| Crystal | Symmetry | System | measured | Method | Remark | Result |
|---|---|---|---|---|---|---|
| YMgCrS<sub>4</sub> | Imma, no. 74 | - | - | r²SCAN | - | ⟨μ<sub>spin</sub>(Cr)⟩ including induced moments 3 μB |
| γ-H4NBr | P4/nmm | - | - | MS2 | - | computed band-gap energy 5.0 eV |
| Cu<sub>4</sub>Zn<sub>2</sub>Ge | Cmmm, no. 65 | - | - | r²SCAN | - | formation energy from the elements 0.1 eV per atom |
| Y2Cu15Al2 | R-3m | - | - | r²SCAN | - | 4d orbital population per Y atom (occupied states) 2.2; mean energy of the filled yttrium 4d states measured from the Fermi level -2.61 eV; 3d orbital population per Cu atom (occupied states) 9.7; mean energy of the filled copper 3d states measured from the Fermi level -3.19 eV; 3p orbital population per Al atom (occupied states) 2.7; mean energy of the filled aluminum 3p states measured from the Fermi level -3.86 eV |
| LaZn<sub>5</sub>(10-10) on a Ge(110) substrate, fit 3 | - | - | - | r2SCAN+rVV10 | this method failed a lab check: work of separation | ideal work of separation 2.22 J/m2 |
| Li<sub>2</sub>CN<sub>2</sub> (lithium carbodiimide) | I4/mmm, no. 139 | Cu at the Li position | - | r2SCAN with HSE06 band edges | - | (0/+) charge transition level above the VBM 1.87 eV; donor ionization energy (0/+) 3.02 eV |
| YHBr<sub>3</sub> | P2/c, no. 13 | - | - | r2SCAN+rVV10 | - | volume 32 Å3/atom |
| RuPtCuAl | Pmmm, no. 47 | - | - | GGA-PBEsol | - | minimum optical phonon frequency ω<sub>min</sub> at the Γ point (imaginary modes negative) 94.90 cm⁻¹ |
| ScBi<sub>2</sub>SbSe<sub>2</sub>Te<sub>4</sub> | Pm, no. 6 | - | - | rVV10 | - | directionally averaged hole effective mass (harmonic mean) 0.615 m_e; shear modulus (VRH average) 18.46 GPa; Hill-averaged Young's modulus 46.46 GPa; Γ-point frequency of the computational cell's topmost phonon branch 203.2 cm⁻¹; energy of mixing ΔE<sub>mix</sub> (reference states: ScSb<sub>3</sub>Se<sub>2</sub>Te<sub>4</sub> and ScBi<sub>3</sub>Se<sub>2</sub>Te<sub>4</sub>, both in space group Pm) 1.272 meV atom⁻¹; ν<sub>H</sub> 0.259 |
| Pd<sub>7</sub>BiP<sub>2</sub> | I4/mmm, no. 139 | - | - | r²SCAN | - | spectral extent of optical hyperbolicity 0.07 eV; mean imaginary part of the interband dielectric function from 800 to 2500 nm 40 |
| CdAg<sub>2</sub>VS<sub>4</sub> | I-4, no. 82 | - | - | r²SCAN | - | density 4.621 g/cm^3; mean distance to the closest neighbouring atom 2.345 Å; lattice parameter a 5.765 Å; cell length c 10.97 Å; average of the 4 shortest interatomic distances from the V site 2.227 Å |
| Sr<sub>3</sub>Al<sub>2</sub>P<sub>4</sub> | C2/c, no. 15 | Li at the Sr position, 4e Wyckoff site, (x, y, z) = (0, 0.1, 0.25) | - | r2SCAN with HSE06 band edges | - | (-/+) charge transition level above the VBM 0.42 eV; (-/+) charge transition level below the CBM 1.55 eV |
| C10H14Cl2N4OZn | P-1 | - | - | r2SCAN+rVV10 | - | energy above the ground-state hull 216 meV atom⁻¹; cohesive energy 4.50 eV per atom; density 1.72 g/cm^3 |
| TaVGe | P4/nmm | - | - | r²SCAN | - | lattice parameter a 3.587 Å; cell length c 7.068 Å; density 11.12 g/cm^3; mean distance to the closest neighbouring atom 2.578 Å |
| Bi<sub>3</sub>AlSe<sub>6</sub> | Cmc2<sub>1</sub>, no. 36 | - | - | r2SCAN shifted to the HSE06 gap + SOC | - | RI at 589 nm (along a) 4.63; refractive index along the b axis at 589 nm 4.47; c-axis refractive index at 589 nm 4.28 |
| Ag2GaBO4 | I-4 | - | - | r²SCAN | - | max. EO coefficient r<sub>ij</sub> 4.29 pm/V; max. electro-optic FOM (n³r) 41.5 pm/V; largest n³r divided by the dielectric constant along the field 3.64 pm/V |
| Fe<sub>3</sub>RhAl<sub>4</sub> | P4/mmm, no. 123 | - | - | r²SCAN | - | largest spin magnetic moment in an atom-centered sphere 2.24 μB |
| Fe<sub>7</sub>Ti<sub>5</sub>O<sub>18</sub> | P1, no. 1 | - | - | r2SCAN+U | - | electron band mass 48.00 m_e |
| Ir<sub>0.75</sub>Ge<sub>0.25</sub>O<sub>2</sub> | P4<sub>2</sub>/mnm, no. 136 | random substitutional alloy | - | r²SCAN | - | energy of mixing 28.3 meV atom⁻¹; alloy interaction parameter 0.453 eV per shared site; density 10.41 g/cm^3 |
| yellow-phase caesium lead iodide | - | - | volume 44.39 Å³/atom (293 K, diffraction) | r2SCAN+rVV10 | - | volume 44 Å3/atom |
| C41H35FeNP2 | P1 | - | - | HSE | - | computed band-gap energy 3.4 eV |
| In4AlAs4Sb | R3m | - | - | GGA-PBEsol | - | minimum optical phonon frequency ω<sub>min</sub> at the Γ point (imaginary modes negative) 27.16 cm⁻¹ |
| Ag2NiInF7 | Imma | - | - | r2SCAN+U and HSE06 | has imaginary modes | ε<sub>inf</sub> 2.48; real part of the refractive index 1.57; optical birefringence 0.023; electronic zero-frequency reflectivity R(0) 0.050; high-frequency polarizability α<sub>∞</sub> 12.2 Å³ per formula unit; highest polar LO phonon frequency 546 cm⁻¹ |
| PdPt<sub>5</sub>Sn<sub>2</sub> | Pbam, no. 55 | - | - | r²SCAN | - | unscreened Drude plasma energy 2.11 eV; smallest principal value of unscreened ħω_p 1.95 eV; energy of the lowest plasmon mode 19.78 eV; solar absorptance of an opaque sample 41 %; luminous transmittance T<sub>lum</sub> for a 10 nm thin film 11 %; spectral extent of optical hyperbolicity 0.00 eV |
| K<sub>2</sub>NpBr<sub>4</sub>Cl<sub>2</sub> | C2/m, no. 12 | - | - | r2SCAN+rVV10 | - | m<sub>h</sub>* (17° from a*) 11 m_e; effective hole mass parallel to b 27 m_e; hole effective mass at 17° from the c axis 34 m_e |
| C<sub>6</sub>H<sub>14</sub>Bi<sub>2</sub>I<sub>8</sub>N<sub>2</sub>O<sub>4</sub>S<sub>2</sub> | P2<sub>1</sub>, no. 4 | - | - | HSE | - | computed band-gap energy 3.1 eV |
| Cu<sub>3</sub>TiTa<sub>3</sub>O<sub>11</sub> | C2/c, no. 15 | - | - | r2SCAN+U | - | B<sub>0</sub> 221 GPa |
| alpha-gallium(III) nitride | - | Li–Li complex (Li<sub>Ga</sub>–Li<sub>Ga</sub>) | - | HSE | - | spin magnetic moment in the -3 charge state 1 μB |
| Y<sub>5</sub>Pb<sub>3</sub> | P6<sub>3</sub>/mcm, no. 193 | - | - | LAK | - | volume 31 Å3/atom |
| NaDySeS | R3m, no. 160 | - | - | r²SCAN | - | hole effective mass in the ab plane 0.60 m_e; hole effective mass along c 4.3 m_e |
| KTmO2 | R-3m | wavelength: 213, thickness: 1200, diameter: 40, bias: 3, gap: HSE06, bands: semilocal, hole mobility: 2.5 | - | a photodiode's simulation (drift-diffusion from r2SCAN and HSE06, with an input set by hand) | with an input set by hand | photodetector bandwidth 5.39 GHz; QE at 213 nm 99 %; bandwidth-efficiency product (BEP) 5.31 GHz; saturation current density J<sub>sat</sub> 1336.0 A/cm² |
| Rb<sub>2</sub>Bi<sub>2</sub>(SeO<sub>3</sub>)<sub>3</sub>F<sub>2</sub> | Cm, no. 8 | - | - | r2SCAN shifted to the HSE06 gap + SOC | - | index of refraction at 34° to the a-axis for a wavelength of 589 nm 1.93; principal refractive index at 589 nm (axis inclined 37° to c) 2.01; refractive index along the b axis at 589 nm 2.03 |